Calculated properties

A random alloy of BiSbMgO6 (P42/mnm) was studied in DFT (r2SCAN), where its volume equals 11.9 Å³/atom.
Within DFT (r2SCAN), Sr2Pd2GaAl (Ibam) is found to have a volume of 24.1 Å³/atom.
Within DFT (r2SCAN), ordered Hf0.5Zr0.5B2 (P6/mmm) (1:1 superlattice) is found to have a volume of 10.1 Å³/atom.
Within DFT (r2SCAN), Sr3Au3In8 (C2/m) is found to have a volume of 25.5 Å³/atom.
Within DFT (r2SCAN), NdMg12 (I4/mmm) is found to have a volume of 23.9 Å³/atom. In experiments on it, the volume is 24.24 Å³/atom (diffraction).
ScNiCu2 (Pmmn) was studied in DFT (r2SCAN), where its volume equals 13.3 Å³/atom.
ordered BaCaZnAs0.5P0.5Bi (Cm) (at p = 1.5 GPa) was studied in hybrid DFT (HSE06), where its volume equals 28.6 Å³/atom.
Within r2SCAN+rVV10, CsGaUS4 (P21/m) is found to have a volume of 26.9 Å³/atom.
NiTh6Cl15 (Im-3m) was studied in r2SCAN+rVV10, where its volume equals 31.3 Å³/atom.
VWAgPt (Pmmm) was studied in revTPSS, where its volume equals 14.8 Å³/atom.
Within DFT (r2SCAN), Ta2CSi (Pmc21) is found to have a volume of 14.0 Å³/atom.
Within DFT (r2SCAN), Ni9OsPt2 (C2/m) is found to have a volume of 11.7 Å³/atom.